First-principles data

At the r2SCAN meta-GGA level, rhombohedral Li2PtP (R-3m) shows a heat of formation of -0.8 eV per atom. According to GW (G0W0@PBE), rock-salt CaSe (+1.5% uniaxial strain along [001]) has a computed VBM–CBM gap of 3.6 eV. Experiment gives unstrained CaSe (Fm-3m) a band gap of 3.85 eV. According to r2SCAN meta-GGA, orpiment (As2S3) (P21/c) has a cell volume per atom of 26 Å³/atom. Experimentally, it has a volume of 23.38 Å³/atom (diffraction). At the DFT (PBE) level, cubic HfAuAl (F-43m) shows a total magnetic moment per atom of 0.0 μB/atom.